## tetragonal V4MoIr5 [P4/mmm]
DFT-r2SCAN results
energy above hull (E_hull): 46 meV/atom
cohesive energy per atom: 6.50 eV per atom
total density of states (TDOS) at E_F: 0.76 per eV per atom
bare Sommerfeld coefficient: 17.9 mJ/(mol K²)
mass density: 15.01 g/cm3
ΔH_f (incl. SOC): -0.508 eV per atom

## cubic Ni2AgSb [Fm-3m]
PBEsol+DMFT results
γ: 6.664 mJ/(mol K²)

## (0 1 0) orthorhombic La3FeC3 surface [Cmcm], 10.6-Å-thick slab
PBEsol+DMFT results
γ: 27.531 mJ/(mol K²)

## Bi2GeTe4 [R-3m]
r²SCAN+rVV10 results
S_vib(50 K): 73.5 J/(mol K)
S_vib(100 K): 166.6 J/(mol K)
S_vib(200 K): 279.3 J/(mol K)
S_vib(298 K): 347.2 J/(mol K)
S_vib(600 K): 468.3 J/(mol K)
S_vib(1000 K): 557.2 J/(mol K)
experiment: standard entropy 354 J/(mol K) (polycrystal, 298 K, EMF of concentration cells)

## orthorhombic Zn3PtO5 [Pmn2_1]
PET-MAD, harmonic, on a structure that the potential relaxed and DFT didn't results
MLIP ratio of the top to the bottom of the first phonon gap (1 if gapless): 1.05
vibrational zero-point energy calculated with a machine learning force field: 64.0 meV/atom
S_vib (298 K, MLIP): 182.7 J/(mol K)

## orthorhombic ScCrSi [Pnma]
DFT-r2SCAN results
energy above hull (E_hull): 20 meV/atom
cohesive energy per atom: 4.63 eV per atom
total density of states (TDOS) at E_F: 0.33 per eV per atom
bare Sommerfeld coefficient: 2.34 mJ/(mol K²)
mass density: 4.07 g/cm3

## monoclinic Sc9W11Ge4Si12 [Pm]
a learned potential, quasi-harmonic to first order, at constant pressure, on a structure that the potential relaxed and DFT didn't results
constant-pressure heat capacity at 300 K from a machine-learning potential: 799 J/(mol K)

## beta-PdCu
DFT-r2SCAN results
S_vib(50 K): 7.4 J/(mol K)
S_vib(100 K): 24.4 J/(mol K)
S_vib(200 K): 52.0 J/(mol K)
S_vib(298 K): 70.4 J/(mol K)
S_vib(600 K): 104.4 J/(mol K)
S_vib(1000 K): 129.6 J/(mol K)